First-principles data

- (010) Pd2Ga surface (Pnma), 8.2 Å thin film: DFT-PBE E_vac − EF 4.57 eV
- W3Be2B2 (Imm2): DFT-r2SCAN width of the hyperbolic energy window 0.00 eV, CIE 1976 a,b chroma 5, lightness L* 76, CIELAB red–green component 1, b* color value (+ yellow, − blue) 5, plasma energy (minimum over polarisation directions) 4.17 eV
- tin arsenide (I4mm), using the SnP cell parameters: DFT-PBEsol ρ0λ within the basal plane 8.909 10⁻¹⁶ Ω m², ρ0λ along c 37.79 10⁻¹⁶ Ω m²
- Ni2FeSe2 (Ibam): DFT-r2SCAN enthalpy of formation -0.14 eV per atom
- C49 zirconium disilicide: vdW-DF-cx volume 16.6 Å³/atom; vs experiment: volume 16.71 Å³/atom (diffraction)
- TiNiBe4 (Cmmm): DFT-r2SCAN enthalpy of formation -0.28 eV per atom
- Mn2Co4GaSb (P4/mmm): DFT-r2SCAN highest magnetic moment on any atom 3.39 μ_B, μ_0M_s 1.20 T, abs(P(EF)) 54 %, energy change from FM to the most stable non-FM ordering 127 meV per magnetic atom
- TaWMo (Fmm2), (100) surface, 4.7 Å film: DFT (LDA) E_vac − EF 4.31 eV
- LaNi4Si (Cmmm), double counting: fixed, kelvin: 600: PBEsol+DMFT at 600 K with a fixed double counting, paramagnetic DMFT gap in the paramagnetic phase 0.0 eV, correlation-induced mass enhancement calculated with DMFT 1.3, Sommerfeld constant per formula unit calculated within DMFT 11.8 mJ/(mol K²), maximum persistent local magnetic moment along one axis in the paramagnetic state (DMFT) 0.1 μ_B, largest instantaneous local magnetic moment along one axis from DMFT 1.01 μ_B
- B1 strontium sulfide: DFT-r2SCAN calculated lowest direct bandgap 3.384 eV; vs experiment: smallest direct gap 4.83 eV (NaCl type, single crystal, 2 K, direct gap at X point)
- lead metasilicate (Pm-3m), (111) in-plane biaxial strain of +1.6%: GLLB-SC hole effective mass mh* harmonically averaged over directions 0.636 m_0
- RbLiCdO2 (C2/m): DFT-r2SCAN enthalpy of formation -1.47 eV per atom
- TlCo2AlO6 (C2/m): r2SCAN+rVV10 enthalpy of formation -1.69 eV per atom
- BiRhF8 (P-1): DFT-HSE06 calculated band-gap energy 2.17 eV
- SiPCl (P-3m1): r2SCAN+rVV10 ρ 2.35 g cm⁻³, formation energy ΔEcp relative to the most competing phases 12 meV/atom, cohesive energy Ec 3.94 eV per atom
- orthorhombic SrCuO2: rev-vdW-DF2 enthalpy of formation -1.88 eV per atom